Computed values

| formula | space group | case | theory | remark | result | experiment |
|---|---|---|---|---|---|---|
| Cs4TlSbCl12 | I4_1/amd | (110) slab, half a plane of Cl termination above 2 Cl, 2 Cs, TlSbCl4, 2 Cs, 2 Cl and 4 Cl, from the bulk band edges | r²SCAN+rVV10 | - | surface ionization energy 7.07 eV | - |
| Nb4CoSi | P4/mcc | spin-orbit: if heavy | r²SCAN with the coupling to phonons | - | Sommerfeld coefficient γ (r2SCAN, SOC-corrected where applicable) 23.06 mJ/(mol K²) | - |
| AgCuZnSiS4 | P2_1/c | - | HSE06 | - | magnetic moment per atom 0.00 μB per atom | - |
| Co3W(PO4)6 | P1 | - | r²SCAN+U | - | magnetic moment per atom 0.21 μB per atom | - |
| ScZrC | P2_1/c | - | r2SCAN | - | reflectance at 450 nm 30 %; reflectance at 550 nm 35 %; reflectance at 633 nm 39 %; reflectance at 650 nm 41 % | - |
| non-crystalline CoSiB (atomic ratio Co:Si:B = 58:18:24) | - | - | r2SCAN | a learned potential made the glass | specific heat capacity in the harmonic approximation at 500 K 0.551 J g⁻¹ K⁻¹; specific heat capacity in the harmonic approximation at 600 K 0.564 J g⁻¹ K⁻¹ | - |
| RaSrAmSbO6 | P-1 | - | r2SCAN | - | spontaneous magnetization 0.45 T | - |
| wurtzite-stannite Cu2ZnGeSe4 | - | -1.6% biaxial strain in the (100) plane | r2SCAN | - | calculated smallest direct gap 0.261 eV | unstrained Cu2ZnGeSe4 (I-4): band gap = 1.38 eV (powder, diffuse reflectance) |
| Mo3Pt2Cu3 | P-4m2 | neutral copper monovacancy (next to 4 Cu, 4 Mo and 4 Pt), 32-atom cell, from the pure elements | r2SCAN | - | defect formation enthalpy ΔH_f 1.26 eV | - |
| In3Se4 | C2/m | - | r²SCAN+rVV10 | - | reflectance at 450 nm 32 %; reflectance at 550 nm 34 %; reflectance at 633 nm 30 %; reflectance at 650 nm 29 % | - |
| K2Pb3F8 | C2/m | - | r2SCAN | - | hole effective mass along the c axis 2.8 mₑ; hole effective mass along [010] 15 mₑ | - |
| Ge4SeS3 | P-1 | sulfur-on-selenium antisite, in the growth that favours it most | r²SCAN+rVV10 with HSE06 band edges | - | defect formation energy E^f for a mid-gap Fermi level -0.04 eV | - |